Computed values

NiMo3 in Pm-3m by MACE-MPA-0 (machine-learned potential) → bulk modulus B0 254 GPa
Sc2Ge in P6_3/mmc by r²SCAN → bulk modulus B0 86 GPa
Ge5C in I-4m2 by PET-OMAD-S (machine-learned potential) → bulk modulus B0 87 GPa
Al3P2N in Cmc2_1 by PET-OMat-S (machine-learned potential) → bulk modulus B0 107 GPa
Ti2SnB2 in P-6m2 by r²SCAN → bulk modulus B0 166 GPa
MoW2N3 in P-6m2 by r²SCAN → bulk modulus B0 373 GPa
Ta3NbRu4Sb4 in P-43m by PET-OMAD-S (machine-learned potential) → bulk modulus B0 185 GPa
IrCu in P4/mmm by PET-OMAD-S (machine-learned potential) → bulk modulus B0 234 GPa
Al3InSb4 in P-43m by PBEsol → bulk modulus B0 51 GPa
TaVSi in P3m1 by PET-MAD-S 1.6 (machine-learned potential) → bulk modulus B0 166 GPa
AlGaIn2Sb4 in P-42m by LDA → bulk modulus B0 51 GPa
IrZrP in Pnma by PBE → bulk modulus B0 219 GPa
Al4AsP3 in P-43m by GFN1-xTB (tight binding) → bulk modulus B0 70 GPa
VScCl2F4 in P1 by r2SCAN+U → bulk modulus B0 33 GPa
GdHg2 in P6/mmm by r2SCAN+rVV10 → bulk modulus B0 74 GPa
Ca2SiO3(OH)2 in Pbca by r²SCAN → bulk modulus B0 79 GPa
FeSe2 (iron diselenide) in Pa-3 by PBEsol → bulk modulus B0 146 GPa; vs experimental value: FeSe2 (marcasite type (ferroselite), Pnnm): bulk modulus 121.6 GPa (single crystal, 298 K, second-order Birch-Murnaghan fit to 46 GPa, X-ray diffraction under pressure)
CsCl-type TiRu by r²SCAN → bulk modulus B0 230 GPa
KYS2 in R-3m, -1.5% biaxial strain in the (0001) plane by PBEsol → bulk modulus B0 51 GPa
Bi2Ir in P-31m by r²SCAN → bulk modulus B0 98 GPa
Cs2UO4 (cesium monouranate) in I4/mmm by r2SCAN+rVV10 → bulk modulus B0 56 GPa
rock-salt yttrium antimonide by PBEsol → bulk modulus B0 65 GPa; vs experimental value: bulk modulus 58 GPa
LiNO3 (lithium nitrate) in R-3c by r²SCAN → bulk modulus B0 47 GPa; vs experimental value: bulk modulus 40 GPa
Pt (platinum), without spin polarization by r²SCAN → bulk modulus B0 272 GPa; vs experimental value: Pt (Fm-3m): bulk modulus 277 GPa (298 K)
Sn2Au2La in P4/nmm by r²SCAN → bulk modulus B0 86 GPa
Ga2Se3 (digallium triselenide) in R-3c by PET-OMAD-S (machine-learned potential) → bulk modulus B0 72 GPa; vs experimental value: Ga2Se3 (Cc): bulk modulus 51 GPa (powder, high-pressure X-ray diffraction)
Zr2Y3NaC4 in R-3m by r²SCAN → bulk modulus B0 61 GPa
OsRhS3 in R32 by r²SCAN → bulk modulus B0 162 GPa
NiPtRu2Si4 in Pm by PET-OMat-S (machine-learned potential) → bulk modulus B0 186 GPa
Ga2SbP in P-4m2 by PBEsol → bulk modulus B0 65 GPa
AlBP2 in R3m, -0.5% equibiaxial strain in (11-20) by PBEsol → bulk modulus B0 111 GPa
HfZrC2 in P4/mmm by PBEsol → bulk modulus B0 246 GPa